First-principles data

compound  space group  case  method  remark  result  measured
ordered LiIn0.5Ga0.5O2  P-6m2, no. 187  -  AM05  -  directional harmonic mean hole mass ⟨1/mh*⟩⁻¹ 1.475 m_0  -
wolframite-type ScTaO4  P2/c, no. 13  -  DFT-PBEsol  doubtful  CBM effective mass 1.76 m_0  -
palmierite-type Ba3Nb2O8  -  +3.6% shear strain between [0001] and [1-100]  PET-OMAD-S (machine-learned potential)  -  strain energy Es 1.355 meV per atom; shear stress component 0.686 GPa  -
Mn(NH3)2S  Imm2  -  r2SCAN+rVV10  -  ρ_calc 1.95 g/cm^3; energy relative to the most stable decomposition products 2 meV per atom; cohesive energy of the solid 3.52 eV per atom  -
ordered Ga0.5In0.5As0.5Sb0.5  R3m, no. 160  +4.5% uniaxial strain along [0001]  DFT (LDA)  -  lattice parameter a 4.241 Å; unit-cell edge length c 21.88 Å; ρ_calc 5.574 g/cm^3; average nearest-neighbor distance 2.558 Å; shortest In–X distance (X in the first shell) 2.632 Å; longest In bond length in the first coordination shell 2.877 Å  -
In2GaAs3  I-4m2, no. 119  -  PET-OMAD-S (machine-learned potential)  -  bulk modulus K 56 GPa  -
BOF  P63/m  -  r2SCAN+rVV10  -  formation energy from the elements -2.75 eV per atom  BOF (phase not stated): formation enthalpy -2.826 eV/atom (298.15 K, solution calorimetry)
NaSrBr3  R-3  -  r2SCAN+rVV10  -  ρ_calc 3.50 g/cm^3; energy relative to the most stable decomposition products 45 meV per atom; cohesive energy of the solid 3.63 eV per atom  -
NpOSe  P4/nmm, no. 129  -  DFT-r2SCAN  -  ρ_calc 10.38 g/cm^3; energy relative to the most stable decomposition products -55 meV per atom; cohesive energy of the solid 5.99 eV per atom; electronic DOS g(EF) 0.06 per eV per atom  -
Ni5Ga3  Pmm2  -  DFT-r2SCAN  -  V/N 11.5 Å^3/atom  Ni5Ga3 (Cmmm): volume 11.92 Å³/atom (diffraction)
RaRh2Ge2  I4/mmm, no. 139  -  DFT-r2SCAN  -  formation energy from the elements -0.75 eV per atom  -
InScN2  R3m  -  LAK  -  CBM effective mass 0.24 m_0  -
BaTa2O6  Fm-3m  -  DFT-r2SCAN  -  V/N 14.1 Å^3/atom  -
ScNiSn  P63/mmc  -  DFT-r2SCAN  -  formation energy from the elements -0.59 eV per atom  -
Mn4Pt5  I4/mmm, no. 139  -  DFT-PBE  -  ρ_calc 15.00 g/cm^3; energy relative to the most stable decomposition products 8 meV per atom; cohesive energy of the solid 5.25 eV per atom; electronic DOS g(EF) 0.38 per eV per atom  -
Sc3AlO  P63/mmc  -  r2SCAN+rVV10  -  formation energy from the elements -1.59 eV per atom  -
In2O3  Fdd2, no. 43  -  DFT-r2SCAN  -  CBM effective mass 0.18 m_0  In2O3 (Ia-3): electron mass 0.3 m_e (crystalline)
ordered Cs0.5Li0.5Sn  R-3m, no. 166  -  DFT-r2SCAN  -  formation energy from the elements -0.34 eV per atom  -
Sn2SICl  Pnma  -  DFT-r2SCAN  -  net magnetization 0.00 μB/atom  -
Zr2Be3Si  Pmmn, no. 59  -  DFT-r2SCAN  -  computed band gap Eg 0.00 eV  -
Nb4FeRu3Sb4  P-43m  -  DFT-PBEsol  doubtful: the gap is so narrow that the bands may be inverted  CBM effective mass 0.28 m_0  -
RuNi2Si6  P-3m1, no. 164  -  DFT-PBE  doubtful: it includes the strain energy of another functional's geometry  formation energy from the elements -0.32 eV per atom  -
GaRhO3  R3c, no. 161  start: r²SCAN  GW (G₀W₀@r2SCAN)  -  computed band gap Eg 2.81 eV  -
K2FeO3  Cmcm, no. 63  -  r2SCAN+U  -  formation energy from the elements -1.56 eV per atom  -